- rhombohedral ZrAl2B6 (#166): r²SCAN mean linear thermal expansion coefficient at 300 K 9.852 10⁻⁶/K, mean Grüneisen parameter at 300 K 1.950, heat capacity at constant pressure at 300 K 150.93 J/(mol K), entropy at 298.15 K 125.28 J/(mol K)
- tetragonal BeCdGe2P4 (#82): PBEsol mean linear thermal expansion coefficient at 300 K 4.901 10⁻⁶/K, mean Grüneisen parameter at 300 K 0.661, heat capacity at constant pressure at 300 K 170.08 J/(mol K), entropy at 298.15 K 202.00 J/(mol K)
- tetragonal niobium arsenide (NbAs) (#109): PET-OMAD-S (machine-learned potential) mean linear thermal expansion coefficient at 300 K 7.530 10⁻⁶/K, mean Grüneisen parameter at 300 K 1.553, heat capacity at constant pressure at 300 K 46.56 J/(mol K), entropy at 298.15 K 57.62 J/(mol K); vs measured: heat capacity 46.08 J/(mol K) (Weyl semimetal phase, single crystal, 300 K, thermal relaxation calorimetry)
- trigonal Ru3Zr2Si (#164): r²SCAN mean linear thermal expansion coefficient at 300 K 6.969 10⁻⁶/K, mean Grüneisen parameter at 300 K 1.868, heat capacity at constant pressure at 300 K 139.92 J/(mol K), entropy at 298.15 K 170.04 J/(mol K)
- delta-titanium nitride (TiN): PBEsol mean linear thermal expansion coefficient at 300 K 6.470 10⁻⁶/K, mean Grüneisen parameter at 300 K 1.785, heat capacity at constant pressure at 300 K 37.14 J/(mol K), entropy at 298.15 K 29.22 J/(mol K); vs measured: linear thermal expansion coefficient 9.3 10⁻⁶/K (cubic), heat capacity 37.07 J/(mol K) (rock-salt, 298 K), standard entropy 30.24 J/(mol K) (osbornite, 298 K)
- trigonal Si3C (#157): PET-OMAD-S (machine-learned potential) mean linear thermal expansion coefficient at 300 K 2.216 10⁻⁶/K, mean Grüneisen parameter at 300 K 0.445, heat capacity at constant pressure at 300 K 70.24 J/(mol K), entropy at 298.15 K 59.64 J/(mol K)
- NaCl-type yttrium arsenide (YAs): PET-OMAD-S (machine-learned potential) mean linear thermal expansion coefficient at 300 K 8.437 10⁻⁶/K, mean Grüneisen parameter at 300 K 1.286, heat capacity at constant pressure at 300 K 48.04 J/(mol K), entropy at 298.15 K 68.72 J/(mol K)
- rock-salt lead selenide (PbSe) (#225): PBEsol mean linear thermal expansion coefficient at 300 K 18.17 10⁻⁶/K, mean Grüneisen parameter at 300 K 2.050, heat capacity at constant pressure at 300 K 50.76 J/(mol K), entropy at 298.15 K 100.40 J/(mol K); vs measured: linear thermal expansion coefficient 19 10⁻⁶/K (rock-salt, 300 K), Grüneisen parameter 2 (powder, 298 K, thermodynamic), heat capacity 50.3 J/(mol K) (NaCl type, 300 K), standard entropy 102.5 J/(mol K) (clausthalite, 298.15 K)
- monoclinic ordered CuInTe1.5S0.5 (#5): PET-OMAD-S (machine-learned potential) mean linear thermal expansion coefficient at 300 K 7.102 10⁻⁶/K, mean Grüneisen parameter at 300 K 0.774, heat capacity at constant pressure at 300 K 96.08 J/(mol K), entropy at 298.15 K 167.20 J/(mol K)
- RuSi (R-3m): r²SCAN mean linear thermal expansion coefficient at 300 K 7.903 10⁻⁶/K, mean Grüneisen parameter at 300 K 2.261, heat capacity at constant pressure at 300 K 44.78 J/(mol K), entropy at 298.15 K 46.70 J/(mol K)
- cubic Ti3VC4 (#221): PBEsol mean linear thermal expansion coefficient at 300 K 6.318 10⁻⁶/K, mean Grüneisen parameter at 300 K 1.774, heat capacity at constant pressure at 300 K 139.76 J/(mol K), entropy at 298.15 K 103.28 J/(mol K)
- InN (F-43m): r²SCAN mean linear thermal expansion coefficient at 300 K 3.764 10⁻⁶/K, mean Grüneisen parameter at 300 K 0.764, heat capacity at constant pressure at 300 K 39.02 J/(mol K), entropy at 298.15 K 44.96 J/(mol K); vs measured: InN (P63mc): standard entropy 10.4 cal/(mol K) (298.15 K); InN (wurtzite, P63mc): linear thermal expansion coefficient 3.8 10⁻⁶/K (298 K), heat capacity 41.8 J/(mol K) (300 K)